Simulation summary

[r2SCAN] orthorhombic Al3Ge2Ni5 in Cmcm, orthorhombic: plasma frequency ωp = 4.47 eV, rms band velocity at the Fermi level = 5.33 ×10⁵ m/s, ρ·λ = 14.1 ×10⁻¹⁶ Ω m², minimum plasma energy ħω_p = 2.90 eV, maximum Drude plasma frequency = 6.10 eV, resistivity × MFP along the best axis = 8.52 ×10⁻¹⁶ Ω m²
[r²SCAN+rVV10] 1T-PtSe2 in P-3m1: plasma frequency ωp = 0.95 eV, rms band velocity at the Fermi level = 3.24 ×10⁵ m/s, ρ·λ = 186 ×10⁻¹⁶ Ω m², minimum plasma energy ħω_p = 0.88 eV, maximum Drude plasma frequency = 1.06 eV, resistivity × MFP along the best axis = 151 ×10⁻¹⁶ Ω m²; vs experiment: plasma energy = 1.09 eV (in the basal plane, 10 K, Drude-Lorentz fit to infrared conductivity)
[r2SCAN] monoclinic Fe2Ni3Pd2 in C2/m, monoclinic: plasma frequency ωp = 5.34 eV, rms band velocity at the Fermi level = 4.42 ×10⁵ m/s, ρ·λ = 11.1 ×10⁻¹⁶ Ω m², minimum plasma energy ħω_p = 4.78 eV, maximum Drude plasma frequency = 5.89 eV, resistivity × MFP along the best axis = 9.19 ×10⁻¹⁶ Ω m²
[r2SCAN] cubic O6RhSr2Zr in Fm-3m, cubic: plasma frequency ωp = 2.05 eV, rms band velocity at the Fermi level = 2.60 ×10⁵ m/s, ρ·λ = 31.2 ×10⁻¹⁶ Ω m², transport spin polarization = -100 %
[r2SCAN] tetragonal Sn3SrZn4 in P4/mmm, tetragonal: plasma frequency ωp = 4.25 eV, rms band velocity at the Fermi level = 7.35 ×10⁵ m/s, ρ·λ = 21.5 ×10⁻¹⁶ Ω m², minimum plasma energy ħω_p = 3.32 eV, maximum Drude plasma frequency = 4.65 eV, resistivity × MFP along the best axis = 18.8 ×10⁻¹⁶ Ω m²
[r²SCAN+rVV10] tetragonal InLa2Sb4 in P-4m2, tetragonal: plasma frequency ωp = 3.98 eV, rms band velocity at the Fermi level = 8.38 ×10⁵ m/s, ρ·λ = 29.5 ×10⁻¹⁶ Ω m², minimum plasma energy ħω_p = 1.55 eV, maximum Drude plasma frequency = 4.75 eV, resistivity × MFP along the best axis = 21.5 ×10⁻¹⁶ Ω m²
[r2SCAN] NiPdAl in P4/nmm: plasma frequency ωp = 5.08 eV, rms band velocity at the Fermi level = 5.36 ×10⁵ m/s, ρ·λ = 10.7 ×10⁻¹⁶ Ω m², minimum plasma energy ħω_p = 4.73 eV, maximum Drude plasma frequency = 5.24 eV, resistivity × MFP along the best axis = 10.2 ×10⁻¹⁶ Ω m²
[r2SCAN] tetragonal As4Ga3Zn in I-42m, tetragonal: plasma frequency ωp = 3.77 eV, rms band velocity at the Fermi level = 6.44 ×10⁵ m/s, ρ·λ = 23.2 ×10⁻¹⁶ Ω m², minimum plasma energy ħω_p = 3.73 eV, maximum Drude plasma frequency = 3.79 eV, resistivity × MFP along the best axis = 22.9 ×10⁻¹⁶ Ω m²
[r2SCAN] Y2MnRh3Ge4 in P-4m2: plasma frequency ωp = 2.99 eV, rms band velocity at the Fermi level = 3.51 ×10⁵ m/s, ρ·λ = 21.2 ×10⁻¹⁶ Ω m², minimum plasma energy ħω_p = 1.59 eV, maximum Drude plasma frequency = 3.49 eV, resistivity × MFP along the best axis = 15.8 ×10⁻¹⁶ Ω m²
[r2SCAN] hexagonal Ca2Ga3Ir in P6_3/mmc, hexagonal: plasma frequency ωp = 3.66 eV, rms band velocity at the Fermi level = 4.95 ×10⁵ m/s, ρ·λ = 18.9 ×10⁻¹⁶ Ω m², minimum plasma energy ħω_p = 3.39 eV, maximum Drude plasma frequency = 3.79 eV, resistivity × MFP along the best axis = 17.8 ×10⁻¹⁶ Ω m²
[r2SCAN] cubic GaMnRhZn in F-43m, cubic: plasma frequency ωp = 5.98 eV, rms band velocity at the Fermi level = 7.20 ×10⁵ m/s, ρ·λ = 10.4 ×10⁻¹⁶ Ω m², transport spin polarization = 43 %
[r2SCAN] tetragonal CuNiSn in P4_2/mmc, tetragonal: plasma frequency ωp = 6.02 eV, rms band velocity at the Fermi level = 7.55 ×10⁵ m/s, ρ·λ = 10.6 ×10⁻¹⁶ Ω m², minimum plasma energy ħω_p = 4.98 eV, maximum Drude plasma frequency = 6.48 eV, resistivity × MFP along the best axis = 9.35 ×10⁻¹⁶ Ω m²
[r2SCAN] rhombohedral V9W4 in R-3m, rhombohedral: plasma frequency ωp = 2.61 eV, rms band velocity at the Fermi level = 2.47 ×10⁵ m/s, ρ·λ = 20.4 ×10⁻¹⁶ Ω m², minimum plasma energy ħω_p = 2.59 eV, maximum Drude plasma frequency = 2.65 eV, resistivity × MFP along the best axis = 20.1 ×10⁻¹⁶ Ω m²
[r2SCAN] orthorhombic InPd3Sr4 in Pmm2, orthorhombic: plasma frequency ωp = 2.91 eV, rms band velocity at the Fermi level = 4.92 ×10⁵ m/s, ρ·λ = 31.0 ×10⁻¹⁶ Ω m², minimum plasma energy ħω_p = 1.91 eV, maximum Drude plasma frequency = 3.58 eV, resistivity × MFP along the best axis = 21.7 ×10⁻¹⁶ Ω m²
[r2SCAN] HfNbSi in P4/nmm: plasma frequency ωp = 4.36 eV, rms band velocity at the Fermi level = 5.63 ×10⁵ m/s, ρ·λ = 16.1 ×10⁻¹⁶ Ω m², minimum plasma energy ħω_p = 3.19 eV, maximum Drude plasma frequency = 4.83 eV, resistivity × MFP along the best axis = 13.9 ×10⁻¹⁶ Ω m²
[r2SCAN] FePd5Zn4 in P4/mmm: plasma frequency ωp = 5.99 eV, rms band velocity at the Fermi level = 7.89 ×10⁵ m/s, ρ·λ = 13.1 ×10⁻¹⁶ Ω m², minimum plasma energy ħω_p = 5.46 eV, maximum Drude plasma frequency = 6.91 eV, resistivity × MFP along the best axis = 11.5 ×10⁻¹⁶ Ω m²